Computed values

- rhombohedral K2Pb2O3 (space group No. 155): HSE06 mean atomic volume 23.0 A^3/atom; vs observed: K2Pb2O3 (I213): volume 21.31 Å³/atom (diffraction)